molybdenum triboride (R$\bar{3}$m) was studied in r²SCAN, where its a-axis plasma energy equals 3.0 eV and its ω$_p$ (E ∥ c) equals 3.1 eV. Within r²SCAN, TiNb$_3$Ga$_2$C$_2$ (P3m1) is found to have a ħΩ_p of 3.5 eV, an rms Fermi velocity of 0.43 ×10⁶ m/s, a sum of the spin-up and spin-down DOS at the Fermi energy of 0.36 per eV per atom, a λ of 0.34, an electron-phonon coupling parameter for transport of 0.37 and a phonon energy at which the cumulative transport electron-phonon coupling reaches half its total of 23 meV. Within r²SCAN, La$_2$ZrPd$_9$ (P4/mmm) is found to have an a-axis plasma energy of 3.9 eV and an ω$_p$ (E ∥ c) of 4.0 eV. moncheite (platinum ditelluride) was studied in PBEsol with spin–orbit coupling, where its ħΩ_p equals 4.5 eV, its rms Fermi velocity equals 0.64 ×10⁶ m/s, its sum of the spin-up and spin-down DOS at the Fermi energy equals 0.46 per eV per atom, its λ equals 0.35, its electron-phonon coupling parameter for transport equals 0.38 and its phonon energy at which the cumulative transport electron-phonon coupling reaches half its total equals 14 meV. Experimentally, PtTe2 (P-3m1) has a plasma energy of 3.43 eV (in the basal plane, 10 K, Drude-Lorentz fit to infrared conductivity). Within r²SCAN, V$_2$B$_3$ (Cmcm) is found to have a ħΩ_p of 4.6 eV, an rms Fermi velocity of 0.41 ×10⁶ m/s, a logarithmic moment ω$_{ln}$ of the Eliashberg function of 42 meV, a ħω̄_2 of 50 meV, a λ⟨(ħω)²⟩ of 800 meV² and a phonon energy ħω where cumulative λ(ω) reaches λ/2 of 37 meV. Ti2InN (P63/mmc) was studied in r²SCAN, where its ħΩ_p equals 3.4 eV, its rms Fermi velocity equals 0.34 ×10⁶ m/s, its logarithmic moment ω$_{ln}$ of the Eliashberg function equals 28 meV, its ħω̄_2 equals 35 meV, its λ⟨(ħω)²⟩ equals 540 meV² and its phonon energy ħω where cumulative λ(ω) reaches λ/2 equals 29 meV. Co2Si-type Pd$_2$Sn was studied in r²SCAN, where its a-axis plasma energy equals 4.9 eV, its ω$_p$ (E ∥ b) equals 5.5 eV and its ω$_p$ (E ∥ c) equals 4.5 eV. La$_2$Cu$_2$GeSi (P$\bar{6}$m2) was studied in r²SCAN, where its ħΩ_p equals 2.1 eV, its rms Fermi velocity equals 0.39 ×10⁶ m/s, its sum of the spin-up and spin-down DOS at the Fermi energy equals 0.24 per eV per atom, its λ equals 0.21, its electron-phonon coupling parameter for transport equals 0.22 and its phonon energy at which the cumulative transport electron-phonon coupling reaches half its total equals 13 meV. ErCo2B2 (I4/mmm) was studied in r²SCAN, where its ħΩ_p equals 4.6 eV, its rms Fermi velocity equals 0.55 ×10⁶ m/s, its logarithmic moment ω$_{ln}$ of the Eliashberg function equals 30 meV, its ħω̄_2 equals 42 meV, its λ⟨(ħω)²⟩ equals 440 meV² and its phonon energy ħω where cumulative λ(ω) reaches λ/2 equals 32 meV. Within r²SCAN, Zr$_3$PtCu$_2$Al$_3$ (P$\bar{6}$2m) is found to have a ħΩ_p of 2.6 eV, an rms Fermi velocity of 0.32 ×10⁶ m/s, a sum of the spin-up and spin-down DOS at the Fermi energy of 0.42 per eV per atom, a λ of 0.26, an electron-phonon coupling parameter for transport of 0.27 and a phonon energy at which the cumulative transport electron-phonon coupling reaches half its total of 18 meV. Within PBEsol with spin–orbit coupling, NbAu$_2$ (P6/mmm) is found to have a ħΩ_p of 4.7 eV, an rms Fermi velocity of 0.70 ×10⁶ m/s, a sum of the spin-up and spin-down DOS at the Fermi energy of 0.29 per eV per atom, a λ of 0.21, an electron-phonon coupling parameter for transport of 0.28 and a phonon energy at which the cumulative transport electron-phonon coupling reaches half its total of 19 meV. AlB2-type TaB2 (P6/mmm) was studied in r²SCAN, where its a-axis plasma energy equals 9.2 eV and its ω$_p$ (E ∥ c) equals 9.6 eV. Within r²SCAN, CuAuSn (I4/mmm) is found to have an a-axis plasma energy of 8.0 eV and an ω$_p$ (E ∥ c) of 5.8 eV. SrPd$_2$SnSi (P4/nmm) was studied in r²SCAN, where its ħΩ_p equals 4.8 eV, its rms Fermi velocity equals 0.63 ×10⁶ m/s, its logarithmic moment ω$_{ln}$ of the Eliashberg function equals 9.0 meV, its ħω̄_2 equals 14 meV, its λ⟨(ħω)²⟩ equals 130 meV² and its phonon energy ħω where cumulative λ(ω) reaches λ/2 equals 8.4 meV. Within r²SCAN, CaBe2Ge2-type LaNi$_2$As$_2$ is found to have a ħΩ_p of 3.7 eV, an rms Fermi velocity of 0.48 ×10⁶ m/s, a sum of the spin-up and spin-down DOS at the Fermi energy of 0.38 per eV per atom, a λ of 1.05, an electron-phonon coupling parameter for transport of 0.91 and a phonon energy at which the cumulative transport electron-phonon coupling reaches half its total of 5.8 meV. Within PBEsol with spin–orbit coupling, β-tungsten is found to have a ħΩ_p of 3.3 eV, an rms Fermi velocity of 0.45 ×10⁶ m/s, a logarithmic moment ω$_{ln}$ of the Eliashberg function of 18 meV, a ħω̄_2 of 19 meV, a λ⟨(ħω)²⟩ of 100 meV² and a phonon energy ħω where cumulative λ(ω) reaches λ/2 of 17 meV. In the lab, W (Im-3m) shows a plasma energy of 7 eV (infrared surface-wave interferometry). dinickel silicide (P$\bar{6}$2m) was studied in r²SCAN, where its ħΩ_p equals 4.1 eV, its rms Fermi velocity equals 0.47 ×10⁶ m/s, its logarithmic moment ω$_{ln}$ of the Eliashberg function equals 20 meV, its ħω̄_2 equals 25 meV, its λ⟨(ħω)²⟩ equals 130 meV² and its phonon energy ħω where cumulative λ(ω) reaches λ/2 equals 21 meV. In the lab, Ni2Si (Pnma) shows a plasma energy of 2.4 eV (optical).